Computed values

In3Al2PSb4 [C2], +3% biaxial strain in the (001) plane
functional: r2SCAN50
calculated smallest direct gap: 2.677 eV

MgCdZn4Se6 [P3m1]
functional: PBE0-1/3
calculated smallest direct gap: 3.255 eV

α-Ge₃N₄, -2.4% uniaxial deformation along [112̄0]
functional: PBEsol0
calculated smallest direct gap: 4.729 eV

trigonal SnPt₂S₄Se₂ [P3m1], uniaxial ε_[11̄00] = +3%, ε_⊥ = 0
functional: HSE06+D3(BJ)
calculated smallest direct gap: 1.432 eV
strain energy: 10.53 meV per atom
uniaxial tensile stress (negative in compression): 5.673 GPa

monoclinic SnPtS₃Se [Cm], sheet, number of layers: 3
functional: HISS+SOC
calculated smallest direct gap: 2.225 eV

trigonal ScGe₂SbTe₅ [P3m1], under 3 GPa
functional: evGW0@r2SCAN
remark: doubtful
calculated smallest direct gap: 0.350 eV

monoclinic Rb₂SrSn₂S₄ [C2/m], (001) biaxial strain, ε = -1%
functional: GW (G0W0@HSE06)
calculated smallest direct gap: 2.007 eV

ZnSiN2 [P3m1]
functional: hybrid DFT (HSE06)
calculated smallest direct gap: 2.070 eV

Ga2Al2BAs5 [R3m], -2.4% uniaxial strain along [0001]
functional: hybrid DFT (HSE06)
calculated smallest direct gap: 0.900 eV
strain energy: 6.319 meV per atom
uniaxial tensile stress (negative in compression): -4.080 GPa

alpha-SnS, (001) biaxial strain, ε = -3%
functional: hybrid DFT (HSE06)
calculated smallest direct gap: 1.553 eV
strain energy: 5.853 meV per atom
direction-averaged in-plane stress σ_ip (positive for tension): -1.289 GPa
experimental value: unstrained SnS (orthorhombic, Pnma): smallest direct gap = 1.3 eV (approximate)

rhombohedral Mg₆ZnO₇ [R3̄m]
functional: DD-r2SCANH
calculated smallest direct gap: 7.097 eV

rhombohedral MgIn₂HfO₆ [R3̄]
functional: GLLB-SC
calculated smallest direct gap: 5.144 eV

tetragonal CaTiPb₂O₆ [P4mm]
functional: HSEsol
calculated smallest direct gap: 3.025 eV

hexagonal MoSe₂ [P6̄m2], under 0.5 GPa
functional: HSE06+D3
calculated smallest direct gap: 2.026 eV
median optical excitation energy: 4.836 eV
experimental value: MoSe2 (P63/mmc) at ambient pressure: smallest direct gap = 1.57 eV (300 K, A exciton transition energy, exciton binding not added)

tetragonal Mg₂SiTe₄ [I4̄2m]
functional: GW (G0W0@PBE)
calculated smallest direct gap: 3.088 eV

Ga2AlN3 [Imm2], -1% biaxial strain in the (001) plane
functional: r2SCAN+D4
calculated smallest direct gap: 2.971 eV
experimental value: Ga2AlN3 (alloy, P63mc): band gap = 4.09 eV (film, photoluminescence peak)

orthorhombic CO₂ [Pnma], under 3 GPa
functional: HSE06+D3
calculated smallest direct gap: 8.689 eV

rhombohedral Al₅P₂As₂Sb [R3m], same cell size and shape as Ga₅P₂As₂Sb
functional: HSEsol
calculated smallest direct gap: 1.468 eV

GaB2NAs2 [P3m1]
functional: hybrid DFT (HSE06)
calculated smallest direct gap: 0.860 eV

tetragonal ZrSiO₄ [P4/nbm]
functional: HISS+SOC
calculated smallest direct gap: 6.080 eV

orthorhombic Ag₂ScF₅ [Immm], same cell size and shape as Ag₂AlF₅
functional: hybrid DFT (HSE06)
calculated smallest direct gap: 3.385 eV

Na3TaSe4 [I-42m], on the lattice of Na3TaS4
functional: SCAN0
calculated smallest direct gap: 4.450 eV

hexagonal RbGeBi [P6₃mc]
functional: GAM
remark: doubtful: the gap is so narrow that the bands may be crossed or inverted
calculated smallest direct gap: 0.118 eV

monoclinic C₄H₇BrINTe₂ [Cc]
functional: hybrid DFT (HSE06)
calculated smallest direct gap: 2.782 eV
direction-averaged hole mass m_h (harmonic mean): 2.323 m_0